r²SCAN+U gives rhombohedral K4NaCe3O8 (space group No. 166) a magnetic moment of 0.06 Bohr magnetons per atom.
DFT-r2SCAN predicts that Zr6NiGe2 (space group P-62m) (remark: metallic, and in good metals electrons carry most of the heat) has a Pugh's ratio B/G of 1.97, a longitudinal wave speed c_L of 5.44 km/s, a shear wave velocity of 2.99 km/s, a v_m of 3.33 km/s, a Debye temperature (Θ_D) of 367 K and a lower limit of lattice thermal conductivity of 0.87 W/(m K).
r²SCAN+rVV10 gives orthorhombic ordered Mg0.5Zn0.5Se (space group No. 31) (remark: without LO-TO splitting) a highest Γ-point phonon frequency of 304 1/cm.
r²SCAN+rVV10 with HSE06 band edges gives a substitutional F impurity at the S site in trigonal WSeS (space group No. 164) (in the growth that favours it most) a ΔE_f(q = +1) with the Fermi energy at the VBM of 1.33 eV, a ΔE_f(q = 0) with the Fermi energy at the VBM of 1.96 eV and a ΔE_f(q = -1) with the Fermi energy at the VBM of 3.34 eV.
DFT-r2SCAN gives tetragonal ordered MgIn0.5Al0.5 (space group No. 123) an unscreened Drude ħω_p of 9.09 eV, a lowest principal unscreened plasma frequency of 8.19 eV, a lowest-energy plasmon of 12.27 eV, a plasmonic FOM (−Re ε/Im ε) at 633 nm of 1.0, an absorptance averaged over the solar spectrum in the opaque limit of 17 % and a visible transmittance T_vis at a film thickness of 10 nm of 11 %.
DFT-r2SCAN gives Cs3HgH5 (space group I4/mcm) an average electron effective mass of 0.89 mₑ.
rev-vdW-DF2 gives hexagonal NbAuAl (space group No. 187) (on the lattice of HfAuAl) a lowest zone-centre optic mode frequency (negative when imaginary) of 80.09 1/cm.
DFT-r2SCAN predicts that tetragonal Nb4NiGa (space group No. 124) has a formation energy from the elements of -0.24 eV per atom.
DFT-HSE06 predicts that trigonal LiInSiF6 (space group No. 149) has a calculated bandgap of 4.87 eV.
DD-RSH-CAM gives a substitutional Nb impurity at the Hf site in tetragonal Hf3SiO8 (space group No. 121) (site 4d at 0 0.5 0.25) (remark: further charges may be stable) an ε(+/0) − E_v of 4.22 eV, an E_c − ε(+/0) of 3.29 eV, an ε(0/−) − E_v of 4.96 eV, an E_c − ε(0/−) of 2.56 eV, an ε(−/3−) − E_v of 6.85 eV and an E_c − ε(−/3−) of 0.66 eV.
DFT-r2SCAN predicts that monoclinic TlTi5Se8 (space group No. 12) has an average imaginary part of the interband relative permittivity (800–2500 nm) of 13.
DFT-HSE06 gives hexagonal TlSbO3 (space group No. 182) a calculated smallest direct band-gap energy E_g,dir of 3.26 eV, a calculated E_g (with SOC) of 3.15 eV and a calculated minimum direct band gap with spin-orbit coupling of 3.21 eV.
r²SCAN+rVV10 predicts that orthorhombic MgBeTe2 (space group No. 31) (at 600 K) has a median mean free path of heat-carrying phonons of 40 nm, a median velocity of the phonons responsible for heat conduction of 2.0 km/s and a median heat-carrier lifetime of 20 ps.
DFT-r2SCAN gives PdAuZnGa (space group F-43m) an electronic density of states N(E_F) with SO coupling of 0.29 per eV per atom.
DFT-r2SCAN gives cubic Ba2MgReO6 (space group No. 225) a highest magnetic moment on any atom of 0.47 μ_B, a saturation magnetic polarisation J_s of 0.09 T, an abs(P(E_F)) of 100 % and an energy gain of the FM state over the most stable alternative spin configuration of 16.4 meV per magnetic atom. Experimentally, it has a saturation moment per atom of 0.0307 μB (2 K, magnetometry at 7 T along the easy [110] axis).
DFT-r2SCAN gives a (110) slab of tetragonal MnFe4Al3 (space group No. 123) (7.9 Å film) (remark: doubtful) a work function φ of 4.43 eV.
DD-RSH-CAM gives a substitutional Ba impurity at the Si site in 4H-SiC (site 2a at 0 0 0) an ε(−/2−) − E_v of 2.12 eV and an E_c − ε(−/2−) of 1.23 eV.
DFT-HSE06 predicts that tetragonal Fr3TeF8 (space group No. 121) has a calculated bandgap of 1.39 eV.
DFT-r2SCAN gives tetragonal Ir2NbGa (space group No. 139) an elastic stiffness constant C11 of 335 GPa, an elastic stiffness constant C12 of 254 GPa, an elastic stiffness constant C13 of 194 GPa, an elastic stiffness constant C33 of 440 GPa, an elastic stiffness constant C44 of 77.2 GPa and an elastic stiffness constant C66 of 191 GPa.
DFT-HSE06 gives rhombohedral KPrO2 (space group No. 166) (remark: 4f levels left out) a calculated smallest direct band-gap energy E_g,dir of 5.11 eV.
DFT-r2SCAN predicts that cubic Cu3Zn3Te2O12 (space group No. 199) has an average electron effective mass of 5.90 mₑ.
phonons at Γ and the response to a field (r²SCAN) gives hexagonal BePo (space group No. 186) (temperature: 900, bands: hse06, carriers: electrons, doping: 19) an ε_s (AMSET input) of 9.5 and an effective PO phonon energy ħω_PO of 57 meV.
DFT-r2SCAN gives NdOs4P12 (space group Im-3) an optical dielectric constant (real part, 633 nm) of 19 and an imaginary part of the dielectric constant at a wavelength of 633 nm of 14.
r²SCAN+rVV10 predicts that I41/amd Sn(110) on I4/mmm WSi2(001), fit 3 has an ideal work of separation (W_sep) of 1.92 J m-2, a d_min (film–substrate) of 2.58 Å and a Φ(Sn) − Φ(WSi2) of -0.0797 eV.